Calculated properties

r2SCAN run on SrIrSn (C2/m), 193Ir Mössbauer spectrum finished: Ir Mössbauer isomer shift with respect to iridium metal = 0.26 mm/s
r2SCAN run on YAuAl (P6̄2m) finished: electric field gradient V_zz at Y = 3.31 ×10²¹ V/m², EFG asymmetry (Y) = 0.82, electric field gradient V_zz at Al = 0.84 ×10²¹ V/m², EFG asymmetry (Al) = 0.16, magnitude of the Al quadrupole coupling constant = 2.97 MHz, highest ν_NQR(Al) = 0.885 MHz
r2SCAN run on V₈W₃Al (R3m) (remark: metallic, and in good metals electrons carry most of the heat) finished: K/G = 2.94, speed of sound (longitudinal) = 5.69 km s⁻¹, transverse elastic wave velocity v_t = 2.75 km s⁻¹, Debye-averaged speed of sound = 3.09 km s⁻¹, Debye temperature = 382 K, minimum lattice contribution to the thermal conductivity = 1.1 W/m-K
PET-MAD, harmonic, on a structure that the potential relaxed and DFT didn't run on zero-dimensional perovskite Cs4PbBr6 (R-3c) (remark: without LO-TO splitting) finished: highest Γ-point phonon frequency = 126 cm⁻¹ [experiment: Cs4PbBr6 (R-3c): highest zone-centre phonon 126 cm⁻¹ (film, Raman spectroscopy)]
r²SCAN+rVV10, against HSE06's band edges run on Ca₂MgSnTe₄ (R3̄m), H interstitial defect finished: E_C − E_D = 1.40 eV, acceptor ionization energy ΔE_A from the valence band edge = 0.41 eV, depth of the deepest CTL from the closest band edge = 0.41 eV, H⁺ interstitial formation energy at the valence band edge = 1.61 eV
r2SCAN run on CaAlTeO₆ (P3̄1c) finished: electric field gradient V_zz at Ca = -1.39 ×10²¹ V/m², EFG asymmetry (Ca) = 0.00, magnitude of the Ca quadrupole coupling constant = 1.37 MHz, highest ν_NQR(Ca) = 0.295 MHz, electric field gradient V_zz at Al = 0.69 ×10²¹ V/m², EFG asymmetry (Al) = 0.00
r²SCAN+rVV10 run on AuSb₂S₂ (P2₁/m) finished: reflectance at 450 nm = 39 %, reflectance at 550 nm = 39 %, reflectance at 633 nm = 40 %, reflectance at 650 nm = 41 %
PBEsol+U run on AlTi₂O₅ (Cmcm) finished: largest ω_LO among the polar modes = 860 cm⁻¹
r²SCAN+U run on Tl2UF6 (Immm) finished: B_0 = 43 GPa
PBEsol run on BaMgSe₂ (P6₃/mmc) finished: θ_D from elastic constants = 243.5 K
HSE06 run on orthorhombic copper cadmium germanium sulfide, +1.6% strain along [001], no Poisson relaxation finished: theoretical bandgap = 1.72 eV [experiment: unstrained Cu2CdGeS4 (orthorhombic, Pmn21): band gap 2.05 eV]
r2SCAN run on PdZn₅ (Pmmn) finished: reflectance at 450 nm = 67 %, reflectance at 550 nm = 72 %, reflectance at 633 nm = 75 %, reflectance at 650 nm = 76 %